DFT results

- orthorhombic SnSi₃O₈ [#71]: rigid-ion Morse (force field) cell volume per atom 9.3 Å³/atom
- 4H-ZnS: PET-OMat-S+D3(BJ) (machine-learned potential) cell volume per atom 19.5 Å³/atom; vs lab value: volume = 19.81 Å³/atom (4-layer polytype, diffraction)